Ca₂LaYTe₄ [P2/m, no. 10] was studied in r²SCAN+rVV10, where its CIELAB lightness L* equals 44, its color coordinate a* equals 3, its CIE b* equals -14 and its C*ab equals 15. a vertical Mo₀.₇₅W₀.₂₅Te₂/HfS₂ heterostructure of monolayers was studied in r²SCAN+rVV10 (remark: unreliable, as it has next to no gap), where its areal binding energy equals 15.7 meV Å⁻², its interfacial distance equals 3.61 Å and its interface dipole energy equals -0.158 eV. C₅H₁₁Cl₂O₃V [P1̄, no. 2] was studied in r²SCAN+rVV10, where its 45 component of the elastic stiffness tensor in Voigt notation equals 1.7 GPa, its 46 component of the elastic stiffness tensor in Voigt notation equals 1.3 GPa and its 56 component of the elastic stiffness tensor in Voigt notation equals -1.0 GPa. Within r²SCAN shifted to the HSE06 gap, CaGa2Sb2O7 [R32] is found to have a RI (long-wavelength limit) of 1.89, an ion-clamped dielectric constant of 3.58, an index of refraction at 589 nm of 1.94, an optical anisotropy Δn in the long-wavelength limit of 0.107, a refractive-index anisotropy at 589 nm of 0.126 and a νd of 24. Bi₂InTaO₇ [Imma, no. 74] was studied in r²SCAN, where its conduction-band density-of-states effective mass equals 0.58 m0, its NC (300 K) equals 1.1e+19 cm⁻³, its ΔE to next CB equals 0.75 eV, its mh* equals 2.8 m0, its hole DOS mass mdh equals 3.6 m0 and its effective DOS Nv (T = 300 K) equals 1.7e+20 cm⁻³. Within HSE06 + spin-orbit coupling, p-type conduction in beta-NaFeO2-type lithium thioindate is found to have a maximum PF/τ at 300 K of 12 ×10¹⁰ W/(m K² s), a maximum PF/τ at 600 K of 30 ×10¹⁰ W/(m K² s) and a maximum PF/τ at 900 K of 42 ×10¹⁰ W/(m K² s). Ca₂Fe₁₂P₇ [Pm, no. 6] was studied in r²SCAN, where its mean Bader charge on calcium atoms equals 1.33 e, its mean Bader charge on iron atoms equals 0.43 e and its mean Bader charge on phosphorus atoms equals -1.12 e. a NbAs(101)/Lu(0001) junction was studied in r²SCAN+rVV10, where its work of separation equals 3.93 J/m^2, its shortest interfacial contact distance equals 2.62 Å and its ΔΦ (NbAs relative to Lu) equals 1.78 eV. Ag₄Zn₃ [P6/mmm, no. 191] was studied in r²SCAN, where its principal EFG component Vzz at the Zn site equals -4.49 ×10²¹ V/m², its Zn quadrupolar asymmetry parameter ηQ equals 0.79, its modulus of the zinc nuclear quadrupole coupling e²Qq/h equals 13.2 MHz and its position of the highest-frequency peak in the zinc NQR spectrum equals 3.62 MHz. Within LDA, ordered HgBr₀.₇₅Cl₀.₇₅I₀.₅ [Fmm2, no. 42] is found to have a cell volume per atom of 30.5 Å³ per atom. La6Ge3TeSe2 [C2/m] was studied in r²SCAN+rVV10, where its intraband plasma frequency equals 1.02 eV, its square root of the mean-square Fermi velocity equals 3.26 ×10⁵ m/s, its ρλ equals 169 ×10⁻¹⁶ Ω m², its smallest intraband plasma frequency equals 0.86 eV, its maximum plasma frequency equals 1.15 eV and its resistivity × MFP along the best axis equals 142 ×10⁻¹⁶ Ω m². A defect pair of a substitutional C impurity at the N site and a missing N atom in sinoite (disilicon dinitride oxide) was studied in HSE06 (remark: C_N–v_N(0) can rearrange into a lower defect; C_N–v_N can rearrange into a lower defect), where its (0/-1) charge transition level above the VBM equals 3.89 eV and its (0/-1) charge transition level below the CBM equals 2.71 eV. NaTl₃Zn₂F₈ [P3̄m1, no. 164] was studied in r²SCAN, where its modulus of the zinc nuclear quadrupole coupling e²Qq/h equals 6.43 MHz and its position of the highest-frequency peak in the zinc NQR spectrum equals 1.93 MHz. A defect pair of a substitutional Ti impurity at the Hf site and a missing Hf atom in o-hafnium oxide [Pca2₁, no. 29] was studied in r²SCAN (remark: Ti_Hf–v_Hf(-6) may not be converged; Ti_Hf–v_Hf can rearrange into a lower defect; v_Hf(-4) may not be converged; v_Hf can rearrange into a lower defect), where its pair binding energy for (Ti_Hf–V_Hf)′′′′′′ formed from Ti_Hf′′ + V_Hf′′′′ (> 0 is attractive) equals -0.94 eV. Within r²SCAN+rVV10, ordered Sb₂Se₂.₅S₀.₅(301̄) surface [P2₁/m, no. 11] is found to have a surface energy of 0.26 J/m^2. Within r²SCAN, BiIn2RuO8 [Cmmm] is found to have a magnitude of the spin contribution to the ruthenium magnetic moment in the presence of SOC of 0.54 μB. Bi₂STeF₂ [P3m1, no. 156] was studied in optB88-vdW, where its computed direct band gap equals 1.299 eV. Mg₂InSbO₆ [R3, no. 146] (300 K) was studied in r²SCAN, where its lattice thermal conductivity along the a axis within a single 100 nm grain equals 6.1 W m⁻¹ K⁻¹, its phonon thermal conductivity in the b direction inside one 100 nm grain equals 6.1 W m⁻¹ K⁻¹ and its intragrain lattice thermal conductivity along c for a grain size of 100 nm equals 6.3 W m⁻¹ K⁻¹. KBe₂BO₃H₂ [R32, no. 155] (at the lattice parameters of KBe₂BO₃F₂) was studied in r²SCAN, where its hole effective mass mh* harmonically averaged over directions equals 1.981 m0. La2Co4Ge3As [P4mm] was studied in r²SCAN, where its log-log slope of magnetic moment versus volume equals 1.31 and its inverse volume compressibility equals 108 GPa. Hg substituting for Al in TiAl2Br8 [C2/c] (1 in 8) was studied in r²SCAN+D3(BJ), where its computed maximum gap around the Fermi energy equals 1.338 eV and its computed E_gap (HOMO-LUMO) equals 0.071 eV. Within LAK, D024 HfPd₃ [P6₃/mmc, no. 194] is found to have a formation enthalpy of -0.73 eV per atom. Measurements on it find a formation enthalpy of -354 kJ/mol. Nb₂WSe₂Te₄ [P3m1, no. 156] was studied in TM, where its mean density of states in a window of roughly ±0.4 eV centred on EF equals 0.626 states/eV per atom. Within r²SCAN+rVV10 shifted to the HSE06 gap, C₁₆H₂₄N₆O₂₂ [P1̄, no. 2] is found to have a direct absorption onset at α = 1 μm⁻¹ of 3.96 eV, a computed absorption onset energy minus bandgap of 0.02 eV, a direct absorption onset at α = 10 μm⁻¹ of 4.55 eV, a linear absorption coefficient (direct transitions, 589 nm) of 0.00 per μm and a maximum theoretical PV efficiency for a 0.5-micrometer-thick absorber (direct absorption only) of 0.0 %. Within r²SCAN, CaFe3Ge2 [P63/mmc] is found to have a site-projected magnetic moment of Ca of -0.05 μB and a site-projected magnetic moment of Ge of -0.07 μB. a PbHfO₃/SrZr₀.₇₅Ti₀.₂₅O₃ heterostructure on PbHfO₃(001) was studied in a dielectric-dependent hybrid + spin-orbit coupling, where its valence band offset of PbHfO₃ with respect to SrZr₀.₇₅Ti₀.₂₅O₃ equals 0.982 eV, its computed bandgap of PbHfO₃ equals 3.484 eV and its computed bandgap of SrZr₀.₇₅Ti₀.₂₅O₃ equals 4.640 eV. a SnS₂(0001)/InSe(0001) [P6₃/mmc] junction, lattice match 2 was studied in r²SCAN+rVV10, where its work of separation equals 0.215 J/m^2, its shortest interfacial contact distance equals 3.48 Å and its interface dipole potential equals -0.0224 eV. Electrons as charge carriers in platinum pyrophosphate (PtP₂O₇) [P2₁/c, no. 14] was studied in HSE06 + spin-orbit coupling, where its maximum PF/τ at 300 K equals 9.6 ×10¹⁰ W/(m K² s), its maximum PF/τ at 600 K equals 27 ×10¹⁰ W/(m K² s) and its maximum PF/τ at 900 K equals 40 ×10¹⁰ W/(m K² s). Within HSE06, MgAl2Te2S2 [R-3m] is found to have a computed Eg^dir of 3.64 eV. NaGe₃P₃ [Pmc2₁, no. 26] was studied in r²SCAN, where its convex hull distance ΔE_hull equals 0.0 meV per atom, its cohesive energy Ec equals 3.49 eV per atom and its D_calc equals 3.48 g/cc. Within r²SCAN+rVV10, AgTcH₂Cl₈ [P1̄, no. 2] is found to have a convex hull distance ΔE_hull of 21 meV per atom, a cohesive energy Ec of 2.86 eV per atom and a D_calc of 3.06 g/cc. Ti₅Al₃Bi [I4/mmm, no. 139] was studied in r²SCAN, where its bulk modulus K equals 106 GPa.